Simulation summary

Crystal  Symmetry  System  Theory  Result  measured
LuNi4PbB  F-43m  -  r2SCAN  ΔHf -0.03 eV atom⁻¹  -
AlSiO₂(PO₄)  I222, No. 23  -  r2SCAN  r2SCAN high-frequency relative permittivity 1.88  -
HoInCl₆  C2, No. 5  -  r2SCAN+rVV10  theoretical density 3.68 g/cm3; ΔE vs. competing phases 15 meV atom⁻¹  -
TlCu₂Te₂  I4/mmm, No. 139  -  r2SCAN  theoretical density 7.79 g/cm3; ΔE vs. competing phases -29 meV atom⁻¹; atomisation energy per atom 3.08 eV atom⁻¹; density of states at the Fermi energy 0.33 per eV per atom  -
AlB2P2As  I-4m2  -  PBEsol  frequency of the lowest Γ-point optical mode (negative values denote imaginary frequencies) 143.0 cm⁻¹; lattice thermal conductivity (κxx + κyy + κzz)/3 at 300 K 113.4 W/m-K; in-plane (⊥ c) lattice thermal conductivity at 300 K 136.7 W/m-K; orientation-averaged phonon thermal conductivity at 300 K for isotopically pure material 115.6 W/m-K  -
SrZrN₂  P4/nmm, No. 129  -  r2SCAN  conduction-band density of states effective mass 1.09 mₑ; lightest principal electron mass 0.25 mₑ; interband spacing to the next-higher band at the electron band edge 0.93 eV; m*_DOS,h 1.83 mₑ; lowest hole effective mass in any crystal direction 0.48 mₑ; largest principal effective mass of holes 4.86 mₑ  -
rock-salt RbI  Fm-3m  -  r2SCAN+rVV10  volume per atom 48.7 Å3/atom  volume 49.21 Å³/atom (diffraction)
ThBe₂C₂  P-3m1, No. 164  -  r2SCAN  total magnetic moment per atom 0.00 Bohr magnetons per atom  -
Li₂OsPt  P-6m2, No. 187  -  r2SCAN  total magnetic moment per atom 0.00 Bohr magnetons per atom  -
Sr₃InRhO₆  R-3c, No. 167  -  r2SCAN+rVV10  theoretical Kane energy EP of the lowest direct interband transition 0.00 eV  -
wurtzite AlN  P63mc  at 5 GPa  PET-OMAD-S (machine-learned potential)  stiffness matrix element C44 106.3 GPa; Poisson's ratio (Hill) 0.267; polycrystalline longitudinal sound velocity 10.62 km s⁻¹; aggregate shear-wave velocity VS 5.986 km s⁻¹; Debye temperature from elastic wave velocities 913.8 K  AlN (P63mc) at ambient pressure: C44 118 GPa, Poisson's ratio 0.24 (ceramic), longitudinal speed of sound 10400 m/s (single crystal, thickness extensional mode), transverse speed of sound 6360 m/s; AlN (wurtzite, P63mc) at ambient pressure: Debye temperature 962 K (for T < 300 K)
PdSi₃As₄  I-42m, No. 121  -  r2SCAN  theoretical density 4.78 g/cm3; ΔE vs. competing phases 171 meV atom⁻¹; atomisation energy per atom 3.75 eV atom⁻¹; density of states at the Fermi energy 0.01 per eV per atom  -
NaLi₂F₃  Cmc2₁, No. 36  -  r2SCAN  total magnetic moment per atom 0.00 Bohr magnetons per atom  -
antifluorite Na₂O  -  -  r2SCAN  high-frequency relative permittivity 2.85; lowest optical phonon frequency 245 cm⁻¹; wavenumber of the highest vibrational mode at the Brillouin zone center with TO–LO splitting 449 cm⁻¹; vibrational frequency of sodium moving in phase with its own copies 215 cm⁻¹  -
CuInTe2  I-42d  -  HSE06+D3  total magnetic moment per atom 0.00 Bohr magnetons per atom  -
Ba₂PtTe  R-3m, No. 166  -  HSE06  theoretical minimum vertical gap between the valence and conduction bands 1.73 eV  -
rocksalt ScAs  -  at a pressure of 5 GPa  PBEsol  volume per atom 18.9 Å3/atom  ScAs (Fm-3m) at ambient pressure: volume 20.39 Å³/atom (diffraction)
ordered In₀.₄Ga₀.₆As  C2, No. 5  -  r2SCAN  hole effective mass (harmonic mean over directions) 0.089 mₑ  -
Li₆MgHfO₆  R3, No. 146  -  r2SCAN  total magnetic moment per atom 0.00 Bohr magnetons per atom  -
Ba₂LaSbO₆  C2/m, No. 12  -  PBE  theoretical density 6.35 g/cm3; ΔE vs. competing phases -69 meV atom⁻¹; atomisation energy per atom 5.53 eV atom⁻¹  -
MgPd₆SnB  F-43m, No. 216  -  a learned potential, quasi-harmonic to first order, on a structure that the potential relaxed and DFT didn't  coefficient of linear thermal expansion parallel to c at 300 K (machine learning force field) 11.5 10⁻⁶/K  -
Rb₃NiO₂(TeO₃)  P-1, No. 2  -  r2SCAN  ΔHf -1.45 eV atom⁻¹  -
Si₂HI  P3m1, No. 156  -  r2SCAN+rVV10  ΔHf -0.04 eV atom⁻¹  -
tetragonal TlSe  I4/mcm  -  r2SCAN  theoretical Eg 0.38 eV  band gap 0.74 eV (298 K)
orthorhombic BaVS₃  Cmc2₁, No. 36  -  PBE  theoretical density 4.24 g/cm3; ΔE vs. competing phases -15 meV atom⁻¹; atomisation energy per atom 4.69 eV atom⁻¹; density of states at the Fermi energy 0.52 per eV per atom  BaVS3 (hexagonal, P63/mmc): density 4.28 g/cm³ (X-ray diffraction)
BaSr₂TiO₅  Immm, No. 71  -  r2SCAN  theoretical density 5.37 g/cm3; ΔE vs. competing phases 29 meV atom⁻¹; atomisation energy per atom 5.94 eV atom⁻¹  -
wurtzite-stannite Ag₂HgGeS₄  -  -  HSE06  theoretical Eg 1.32 eV  -
CoAl  Pm-3m  on the lattice of IrAl  PBE  total magnetic moment per atom 0.05 Bohr magnetons per atom  -
CaMo₂As₂  I4/mmm, No. 139  -  PBEsol  volume per atom 19.5 Å3/atom  -
PrSi₂  I4₁/amd, No. 141  -  r2SCAN  theoretical density 5.16 g/cm3; ΔE vs. competing phases 10 meV atom⁻¹; density of states at the Fermi energy 0.44 per eV per atom  density 5.65 g/cm³
Mn₂TiO₆  P4₂/mnm, No. 136  -  r2SCAN+U  maximum spin polarization of the current over all directions 0.0 %; maximum altermagnetic spin splitting 0.00 eV; mean altermagnetic band splitting 0.000 eV; energy by which the lowest altermagnetic ordering is favored over its best non-AM competitor -3.2 meV per magnetic atom  -
MnCo₂  I4/mmm, No. 139  double counting: fixed, kelvin: 600  PBEsol+DMFT at 600 K with a fixed double counting  smaller of the magnetic-ion shares of the valence and conduction band edge states in DMFT, taken as 0 when no gap exists or a wide band sets it 0.0 %  -